1. C<sub>7</sub>H<sub>10</sub>I<sub>2</sub>N<sub>2</sub>OSe in #2: r²SCAN + spin-orbit coupling r2SCAN gap with the coupling 2.16 eV
2. MgZnSnO<sub>4</sub> in #74: PBEsol volume 11.5 Å³ per atom
3. C<sub>24</sub>H<sub>18</sub>CuN<sub>2</sub>O<sub>8</sub> in #2: r²SCAN+rVV10 field gradient Vzz (N) -5.82 ×10²¹ V/m², field gradient's asymmetry (N) 0.14, quadrupole coupling size (N) 2.88 MHz, highest NQR line (N) 2.25 MHz, field gradient Vzz (Cu) -8.90 ×10²¹ V/m², field gradient's asymmetry (Cu) 0.29
4. CsHg<sub>2</sub>AlTe<sub>4</sub> in #23: PBEsol elastic Debye temperature 111.4 K
5. In<sub>2</sub>GeBi<sub>2</sub> in #12: PBEsol mean distance from the Ge site to its 9 nearest neighbours 3.230 Å
6. GeSb<sub>2</sub>S<sub>2</sub>Te<sub>2</sub> in #25: PET-OMat-S (machine-learned potential) (remark: without LO-TO splitting) highest zone-center phonon 333 cm⁻¹
7. L12 Fe<sub>3</sub>Ga: PBEsol lattice constant a 3.598 Å, density 8.458 g/cm³, mean distance to the nearest neighbour 2.544 Å, shortest distance from Fe to its first shell of neighbours 2.544 Å, longest distance from Fe to its first shell of neighbours 2.544 Å; vs observed: a = 3.679 Å (diffraction)
8. YAgSi in #62: r²SCAN electrons per atom (filled shells, Y 4d) 2.1, band centre from the Fermi level (filled shells, Y 4d) -2.56 eV, electrons per atom (filled shells, Ag 4d) 9.7, band centre from the Fermi level (filled shells, Ag 4d) -5.53 eV, electrons per atom (filled shells, Si 3p) 3.4, band centre from the Fermi level (filled shells, Si 3p) -2.55 eV
9. FeRh<sub>4</sub>AuGa<sub>2</sub> in #123, +3% biaxial strain parallel to (001), zero out-of-plane strain: PBEsol energy relative to the unstrained cell 29.21 meV/atom, mean in-plane stress, positive in tension 10.70 GPa
10. SrCa<sub>2</sub>Sb<sub>2</sub>(0001) slab in #164: r²SCAN surface energy 0.50 J/m²
11. Ag2AuAsSe4 in I-4: r²SCAN+D3(BJ) volume 25.5 Å³ per atom
12. Ag5(PO4)Se in P4/nmm, holes: r²SCAN + spin-orbit coupling (remark: The undoped crystal's own electrons and holes change the coefficient by 10 μV/K or more up to 10¹⁸ per cm³ at 600 K and up to 10¹⁹ at 900 K, and the second set's often at heavier doping and lower temperature too. Those values hang on the gap, and on giving electrons and holes the same relaxation time. r2SCAN usually makes a gap too narrow. HSE06 gives these bands a gap of 1.34 eV) highest power factor over relaxation time (300 K) 15 ×10¹⁰ W/(m K² s), highest power factor over relaxation time (600 K) 41 ×10¹⁰ W/(m K² s), highest power factor over relaxation time (900 K) 61 ×10¹⁰ W/(m K² s)
13. Y<sub>2</sub>Zr<sub>2</sub>PbSb in #74: PET-MAD-S 1.6 (machine-learned potential) bulk modulus 65 GPa
14. RbCuBr<sub>6</sub> in #2: r²SCAN+rVV10 distance to the next valence band 0.12 eV
15. rhombohedral CsGeBr<sub>3</sub>, at the r2SCAN+rVV10 geometry: r²SCAN0 calculated least direct gap 2.30 eV
16. Zn<sub>2</sub>SnTe<sub>4</sub> in #111, p-type carriers: r²SCAN + spin-orbit coupling (remark: The undoped crystal's own electrons and holes change the coefficient by 10 μV/K or more up to 10¹⁹ per cm³ at 300 K, up to 10²⁰ at 600 K and up to 10²⁰ at 900 K, and the second set's often at heavier doping and lower temperature too. Those values, of which some even have their sign reversed, hang on the gap, and on giving electrons and holes the same relaxation time. r2SCAN usually makes a gap too narrow. HSE06 gives these bands a gap of 0.19 eV) Seebeck coefficient at 900 K (doping 1e+18 per cm³) -53 μV/K, Seebeck coefficient at 900 K (doping 1e+19 per cm³) -33 μV/K, Seebeck coefficient at 900 K (doping 1e+20 per cm³) 126 μV/K, Seebeck coefficient at 900 K (doping 1e+21 per cm³) 115 μV/K
17. MoCo2, (001) film, about 8 Å thick ({0001} on the underlying hexagonal axes), with Ru for the outermost Co: vdW-DF2 work function 5.31 eV
18. Ba2SrMg in P4mm: r²SCAN lattice constant a 4.327 Å, lattice constant c 11.14 Å, density 3.078 g/cm³, mean distance to the nearest neighbour 3.843 Å, shortest distance between two atoms 3.630 Å
19. HfTi<sub>7</sub>C<sub>2</sub>N<sub>2</sub> in #25, Si replacing C (site 2 of 2), 1-in-8 replacement: PBEsol density of states within about 0.4 eV of the Fermi level 0.583 states/eV per atom
20. θ-Al2Cu in I4/mcm: PBEsol density of states within about 0.4 eV of the Fermi level 0.340 states/eV per atom
21. Nb<sub>3</sub>WS<sub>6</sub> in #182: r²SCAN log moment slope with log volume 1.52, hydrostatic bulk modulus 117 GPa
22. Cd2SeTe in I-42d, at 2 GPa: bond-order (force field) lowest optical phonon at the zone centre (negative if imaginary) 70.70 cm⁻¹
23. Ni<sub>3</sub>GaB in #194: r²SCAN colour CIELAB (L*) 72, colour CIELAB (a*) 1, colour CIELAB (b*) 6, colour CIELAB (C*) 6
24. La<sub>4</sub>Ag<sub>5</sub>Sb<sub>7</sub> in #121: r²SCAN+rVV10 states at Fermi level with spin-orbit coupling 0.18 per eV per atom